- Mn$_2$ZnO$_4$ (No. 141): r2SCAN+U isochoric heat capacity (50 K) 14.7 J/(mol K), isochoric heat capacity (100 K) 49.0 J/(mol K), isochoric heat capacity (200 K) 103.6 J/(mol K), isochoric heat capacity (298 K) 133.0 J/(mol K), isochoric heat capacity (600 K) 161.7 J/(mol K), isochoric heat capacity (1000 K) 170.1 J/(mol K)
- Nd$_2$CuS$_2$O$_{14}$Te$_2$ (No. 2): r2SCAN meta-GGA isochoric heat capacity (50 K) 80 J/(mol K), isochoric heat capacity (100 K) 183 J/(mol K), isochoric heat capacity (200 K) 302 J/(mol K), isochoric heat capacity (298 K) 372 J/(mol K), isochoric heat capacity (600 K) 466 J/(mol K), isochoric heat capacity (1000 K) 500 J/(mol K)
- NaAg3VSe4 (P-43m): r2SCAN+rVV10 energy above hull 85 meV/atom, cohesive energy 3.42 eV/atom, states at Fermi level 0.39 per eV per atom, unenhanced Sommerfeld coefficient 8.19 mJ/(mol K²), density 5.01 g/cm³
- ZrNi2Si2 (I4/mmm), -0.75% uniaxial strain along [001]: PBEsol+DMFT electronic heat capacity coefficient γ 6.280 mJ/(mol K²)
- infinite-layer CuCaO$_2$, uniaxially strained by -2% along [100]: PBEsol+DMFT electronic heat capacity coefficient γ 3.684 mJ/(mol K²)
- FeGe (No. 139): r2SCAN meta-GGA energy above hull 102 meV/atom, cohesive energy 4.22 eV/atom, states at Fermi level 0.48 per eV per atom, unenhanced Sommerfeld coefficient 2.24 mJ/(mol K²), density 7.33 g/cm³; vs measured: FeGe (P213): Sommerfeld coefficient = 10.6 mJ/(mol K²) (at low temperatures, from the heat capacity, on single crystals)
- Fe$_4$TaHf$_5$ (No. 123): r2SCAN meta-GGA energy above hull 84 meV/atom, cohesive energy 5.91 eV/atom, states at Fermi level 0.51 per eV per atom, unenhanced Sommerfeld coefficient 12.1 mJ/(mol K²), density 13.14 g/cm³, formation energy with spin-orbit coupling -0.083 eV/atom
- NH4ZnBP2O8 (P-1): r2SCAN meta-GGA isochoric heat capacity (50 K) 36 J/(mol K), isochoric heat capacity (100 K) 87 J/(mol K), isochoric heat capacity (200 K) 167 J/(mol K), isochoric heat capacity (298 K) 221 J/(mol K), isochoric heat capacity (600 K) 313 J/(mol K), isochoric heat capacity (1000 K) 362 J/(mol K)
- glassy Fe$_{80}$Si$_7$B$_{13}$ (at.%): r2SCAN meta-GGA (remark: a learned potential made the glass) vibrational entropy at 300 K 3.07 k_B per atom, zero-point energy 46.6 meV/atom
- ZrTi4N (C2/c): PBEsol+DMFT at 600 K with a fixed double counting magnetic ions' share of the states at the poorer edge of the gap by DMFT, taken as 0 if there is no gap or a wide band sets it 0.00 %, electronic heat capacity coefficient by DMFT 11.52 mJ/(mol K²)
- Pt$_4$NiMn$_3$ (No. 65): r2SCAN meta-GGA energy above hull 6 meV/atom, cohesive energy 5.24 eV/atom, states at Fermi level 0.54 per eV per atom, unenhanced Sommerfeld coefficient 10.24 mJ/(mol K²), density 14.61 g/cm³, formation energy with spin-orbit coupling -0.588 eV/atom
- Zr$_3$O$_2$ (No. 36): PET-MAD, harmonic, on a structure that the potential relaxed and DFT didn't ratio of the lowest phonon gap's upper edge to its lower (1 if there is no gap) by a learned potential 1.04, zero-point energy by a learned potential 50.7 meV per atom, vibrational entropy at 298 K by a learned potential 114.5 J/(mol K)
- Sc2Mo3GeB2 (I-42m), element: Ge: a learned potential, harmonic, at constant volume, on a structure that the potential relaxed and DFT didn't harmonic heat capacity at 298 K by a learned potential 164.8 J/(mol K)
- BaZn2Ge2 (I4/mmm): r2SCAN meta-GGA energy above hull 84 meV/atom, cohesive energy 2.91 eV/atom, states at Fermi level 0.31 per eV per atom, unenhanced Sommerfeld coefficient 3.60 mJ/(mol K²), density 6.29 g/cm³
- Cu$_2$Pd$_5$Sb (No. 139): PBEsol+DMFT electronic heat capacity coefficient γ 8.688 mJ/(mol K²)
- Ni$_2$CaSiP (No. 129): r2SCAN meta-GGA energy above hull 13 meV/atom, cohesive energy 4.71 eV/atom, states at Fermi level 0.53 per eV per atom, unenhanced Sommerfeld coefficient 6.20 mJ/(mol K²), density 5.01 g/cm³
- Al$_5$GaZn$_6$ (No. 65): r2SCAN meta-GGA energy above hull 55 meV/atom, cohesive energy 2.41 eV/atom, states at Fermi level 0.29 per eV per atom, unenhanced Sommerfeld coefficient 8.3 mJ/(mol K²), density 5.37 g/cm³
- TlFe$_{13}$Pr$_6$ (No. 140): r2SCAN meta-GGA energy above hull 27 meV/atom, states at Fermi level 0.76 per eV per atom, unenhanced Sommerfeld coefficient 35.6 mJ/(mol K²), density 7.43 g/cm³, net moment without 4f moments 29.86 μB per formula unit, formation energy with spin-orbit coupling -0.036 eV/atom
- CuAg6Au5 (Immm): r2SCAN meta-GGA energy above hull 25 meV/atom, cohesive energy 3.23 eV/atom, states at Fermi level 0.26 per eV per atom, unenhanced Sommerfeld coefficient 7.3 mJ/(mol K²), density 13.86 g/cm³, formation energy with spin-orbit coupling -0.045 eV/atom
- ScMn$_2$Na$_5$F$_{12}$ (No. 2): a learned potential, harmonic, on a structure that the potential relaxed and DFT didn't ratio of the lowest phonon gap's upper edge to its lower (1 if there is no gap) by a learned potential 1, zero-point energy by a learned potential 45.0 meV per atom, vibrational entropy at 298 K by a learned potential 530 J/(mol K)
- SrSe$_2$F$_{10}$ (No. 15): r2SCAN+rVV10 isochoric heat capacity (50 K) 65 J/(mol K), isochoric heat capacity (100 K) 138 J/(mol K), isochoric heat capacity (200 K) 228 J/(mol K), isochoric heat capacity (298 K) 270 J/(mol K), isochoric heat capacity (600 K) 308 J/(mol K), isochoric heat capacity (1000 K) 318 J/(mol K)
- PbFCl-type NdSeF: r2SCAN meta-GGA isochoric heat capacity (50 K) 19.8 J/(mol K), isochoric heat capacity (100 K) 46.2 J/(mol K), isochoric heat capacity (200 K) 64.8 J/(mol K), isochoric heat capacity (298 K) 69.9 J/(mol K), isochoric heat capacity (600 K) 73.5 J/(mol K), isochoric heat capacity (1000 K) 74.4 J/(mol K)
- ZrPtCu4 (F-43m): r2SCAN meta-GGA energy above hull 0.0 meV/atom, cohesive energy 4.92 eV/atom, states at Fermi level 0.24 per eV per atom, unenhanced Sommerfeld coefficient 3.48 mJ/(mol K²), density 11.16 g/cm³, formation energy with spin-orbit coupling -0.429 eV/atom
- Ir$_2$NiMn (No. 139): r2SCAN meta-GGA energy above hull 51 meV/atom, cohesive energy 5.73 eV/atom, states at Fermi level 0.80 per eV per atom, unenhanced Sommerfeld coefficient 7.60 mJ/(mol K²), density 15.84 g/cm³, formation energy with spin-orbit coupling -0.202 eV/atom
- ZnCuZr (No. 71): r2SCAN meta-GGA energy above hull 49 meV/atom, cohesive energy 3.92 eV/atom, states at Fermi level 0.53 per eV per atom, unenhanced Sommerfeld coefficient 3.75 mJ/(mol K²), density 7.71 g/cm³
- Ti$_{12}$Sr$_{16}$O$_{39}$ (No. 1): r2SCAN+U energy above hull 5 meV/atom, states at Fermi level 0.06 per eV per atom, unenhanced Sommerfeld coefficient 9.4 mJ/(mol K²), density 4.99 g/cm³
- Au$_2$AgPd$_3$ (No. 65): r2SCAN meta-GGA energy above hull 18 meV/atom, cohesive energy 3.76 eV/atom, states at Fermi level 0.45 per eV per atom, unenhanced Sommerfeld coefficient 6.36 mJ/(mol K²), density 14.12 g/cm³, formation energy with spin-orbit coupling -0.095 eV/atom
- RhSc$_2$Ge$_3$ (No. 8): r2SCAN meta-GGA energy above hull 102 meV/atom, cohesive energy 4.91 eV/atom, states at Fermi level 0.51 per eV per atom, unenhanced Sommerfeld coefficient 7.26 mJ/(mol K²), density 6.48 g/cm³
- TiVGe (I4/mmm), (001) surface, 6.9 Å film: PBEsol+DMFT electronic heat capacity coefficient γ 8.319 mJ/(mol K²)
- Ra$_3$Tl$_2$O$_5$Cl$_2$ (No. 139): r2SCAN meta-GGA energy above hull 0.0 meV/atom, cohesive energy 4.12 eV/atom, states at Fermi level 0.07 per eV per atom, unenhanced Sommerfeld coefficient 2.0 mJ/(mol K²), density 8.11 g/cm³, formation energy with spin-orbit coupling -1.993 eV/atom
- HfZr3O (Pm-3m): r2SCAN, harmonic, at constant volume harmonic heat capacity at 298 K by r2SCAN 112.5 J/(mol K)
- CoNi7 (Fm-3m): r2SCAN meta-GGA energy above hull 11 meV/atom, cohesive energy 4.66 eV/atom, states at Fermi level 1.00 per eV per atom, unenhanced Sommerfeld coefficient 18.96 mJ/(mol K²), density 9.23 g/cm³